wurtzite GaN, +1% biaxial strain in the (10-10) plane
functional: PBEsol
ε(0): 10.7
experimental value: unstrained GaN (2H, P63mc): static permittivity = 8.9

orthorhombic Gd$_2$Si$_2$O$_7$ (space group Pnma)
functional: r2SCAN, with HSE06's ε∞
ε(0): 10.2

GaAsS4 (space group I-4, No. 82), under 3 GPa pressure
functional: r2SCAN
ε(0): 9.1

indium aluminum nitride InAl$_5$N$_6$ (space group P31m)
functional: r2SCAN+D3(BJ)
ε(0): 8.8

GaAlCuS$_3$Br (space group Cm), +3% shear strain between [001] and [010]
functional: r2SCAN
ε(0): 7.6

Sr3PBr3 (space group Pm-3m)
functional: PBEsol
ε(0): 11.2

C$_6$H$_4$Cl$_2$N$_2$NiS (space group Pmma)
functional: r2SCAN+rVV10 and HSE06
ε(0): 4.2

cesium manganese arsenide CsMnAs (space group P4/nmm)
functional: r2SCAN+rVV10 and HSE06
ε(0): 10.3

lead zirconium titanium oxide Pb$_2$ZrTiO$_6$ (space group P4mm)
functional: HSE06
ε(0): 90.3
experimental value: PbZr0.5Ti0.5O3 (tetragonal perovskite, mainly c-axis oriented, slight rhombohedral content, P4mm): static permittivity = 250 (film, along c, 300 K, LCR meter)

barium cobalt tin oxide BaCo$_2$Sn$_2$O$_7$ (space group C2/m)
functional: r2SCAN+U and PBEsol+U
ε(0): 17.2

4H-GeC, -1.5% uniaxial strain along [0001]
functional: r2SCAN+D3(BJ)-ATM
ε(0): 10.4

magnesium zinc nickel oxide Mg$_{14}$ZnNiO$_{16}$ (space group P4/mmm)
functional: r2SCAN+U and HSE06
ε(0): 10.3

zircon-type VLuO$_4$
functional: r2SCANh
ε(0): 11.3

AlCrMoO6 (space group P42nm)
functional: r2SCAN+U and HSE06
ε(0): 22.0

cobalt gallium fluoride CoGaF$_5$ (space group C2/c)
functional: r2SCAN+U and HSE06
ε(0): 11.3

lanthanum thallium selenide LaTlSe$_2$ (space group R$\bar{3}$m)
functional: r2SCAN
ε(0): 21.2

strontium calcium magnesium arsenide SrCaMgAs$_2$ (space group Cmc2$_1$)
functional: r2SCAN
ε(0): 15.2

barium aluminum hafnium oxide BaAl$_2$HfO$_6$ (space group R$\bar{3}$)
functional: PBEsol
ε(0): 13.3

calcium vanadium nitride Ca$_2$VN$_3$ (space group C2/c)
functional: r2SCAN
ε(0): 16.6

rubidium sodium zinc oxide RbNaZnO$_2$ (space group C2/m)
functional: PBEsol
ε(0): 9.9

Ag$_2$BaSiF$_8$ (space group P2/m)
functional: r2SCAN
ε(0): 8.2

Rb2CdF2I2 (space group I4/mmm), -1% biaxial strain in the (001) plane
functional: r2SCAN
ε(0): 6.9

ordered GaSb$_{0.5}$P$_{0.5}$ (space group P$\bar{4}$m2)
functional: HSEsol
ε(0): 13.2

lanthanum lutetium niobium oxide LaLuNb$_2$O$_8$ (space group Cm)
functional: PBEsol
ε(0): 54.6